Computed values

[vdW-DF2] Y₃Ga₅O₁₂ (YGG) (space group Ia3̄d, No. 230): elastic tensor component C33 = 234 GPa, elastic tensor component C44 = 80.9 GPa, elastic tensor component C66 = 80.9 GPa [measured: C44 = 95.5 GPa (garnet, single crystal, 300 K)]
[DFT-LDA] CuOSc₂Zr (space group P4/mmm, No. 123): elastic tensor component C33 = 312.1 GPa, elastic tensor component C44 = 64.27 GPa, Poisson's ratio (Voigt–Reuss–Hill average) = 0.259, vL (polycrystal) = 6.593 km s⁻¹, vt (polycrystal) = 3.759 km s⁻¹, θD^el = 499.2 K
[DFT-LDA] gamma-copper monoiodide: elastic tensor component C33 = 70.9 GPa, elastic tensor component C44 = 26.8 GPa, elastic tensor component C66 = 26.8 GPa [measured: C44 = 18.2 GPa (sphalerite)]
[optB88-vdW] CoCO3 (space group R-3c): elastic tensor component C33 = 154 GPa, elastic tensor component C44 = 50.4 GPa, elastic tensor component C66 = 65.5 GPa
[vdW-DF-cx] cubic BAs (space group F-43m): elastic tensor component C33 = 271 GPa, elastic tensor component C44 = 147 GPa, elastic tensor component C66 = 147 GPa [measured: C44 = 173 GPa (single crystal, 295 K, picosecond interferometry)]
[GGA-PBEsol] Fr5HCl4 (space group I4/m): elastic tensor component C33 = 31.56 GPa, elastic tensor component C44 = 3.43 GPa, Poisson's ratio (Voigt–Reuss–Hill average) = 0.290, vL (polycrystal) = 2.050 km s⁻¹, vt (polycrystal) = 1.116 km s⁻¹, θD^el = 106.8 K
[PBE+U] rutile-type iron difluoride: elastic tensor component C33 = 148 GPa, elastic tensor component C44 = 30.4 GPa, elastic tensor component C66 = 70.6 GPa [measured: C33 = 184 GPa (1.5 K)]
[r²SCAN] PdCo2PtGe2 (space group P3m1): elastic tensor component C33 = 132.6 GPa, elastic tensor component C44 = 48.50 GPa, Poisson's ratio (Voigt–Reuss–Hill average) = 0.382, vL (polycrystal) = 4.295 km s⁻¹, vt (polycrystal) = 1.876 km s⁻¹, θD^el = 264.1 K
[GGA-PBEsol] Sc5Au3 (space group P4/mmm): elastic tensor component C33 = 90.67 GPa, elastic tensor component C44 = 49.64 GPa, Poisson's ratio (Voigt–Reuss–Hill average) = 0.325, vL (polycrystal) = 3.917 km s⁻¹, vt (polycrystal) = 1.995 km s⁻¹, θD^el = 243.8 K
[DFT-LDA] CsRbNa2Se2 (space group P4mm): elastic tensor component C33 = 36.26 GPa, elastic tensor component C44 = 7.92 GPa, Poisson's ratio (Voigt–Reuss–Hill average) = 0.313, vL (polycrystal) = 3.198 km s⁻¹, vt (polycrystal) = 1.667 km s⁻¹, θD^el = 179.2 K
[GGA-PBEsol] AlAs₃BiGa₃ (space group R3m, No. 160): elastic tensor component C33 = 113.7 GPa, elastic tensor component C44 = 27.72 GPa, Poisson's ratio (Voigt–Reuss–Hill average) = 0.281, vL (polycrystal) = 4.247 km s⁻¹, vt (polycrystal) = 2.344 km s⁻¹, θD^el = 266.6 K
[PBEsol+D3] Cd₂SeTe₂Zn (space group I4̄m2, No. 119): elastic tensor component C33 = 65.44 GPa, elastic tensor component C44 = 23.09 GPa, Poisson's ratio (Voigt–Reuss–Hill average) = 0.354, vL (polycrystal) = 3.543 km s⁻¹, vt (polycrystal) = 1.683 km s⁻¹, θD^el = 183.5 K
[GGA-PBEsol] ordered Cd₀.₅Zn₀.₅Al₂O₄ (space group R3m, No. 160): elastic tensor component C33 = 330.9 GPa, elastic tensor component C44 = 55.60 GPa, Poisson's ratio (Voigt–Reuss–Hill average) = 0.331, vL (polycrystal) = 7.649 km s⁻¹, vt (polycrystal) = 3.841 km s⁻¹, θD^el = 593.5 K
[GGA-PBEsol] N₂TaY (space group P6₃/mmc, No. 194): elastic tensor component C33 = 521.3 GPa, elastic tensor component C44 = 183.1 GPa, Poisson's ratio (Voigt–Reuss–Hill average) = 0.228, vL (polycrystal) = 6.902 km s⁻¹, vt (polycrystal) = 4.096 km s⁻¹, θD^el = 592.8 K
[r²SCAN] ordered Mg₀.₅Hg₀.₂₅Cd₀.₂₅Te (space group P3m1, No. 156): elastic tensor component C33 = 66.15 GPa, elastic tensor component C44 = 11.18 GPa, Poisson's ratio (Voigt–Reuss–Hill average) = 0.346, vL (polycrystal) = 3.293 km s⁻¹, vt (polycrystal) = 1.598 km s⁻¹, θD^el = 164.0 K
[r2SCANh] CdSiP₂ (cadmium silicon diphosphide) (space group I4̄2d, No. 122): elastic tensor component C33 = 113 GPa, elastic tensor component C44 = 59.3 GPa, elastic tensor component C66 = 55.3 GPa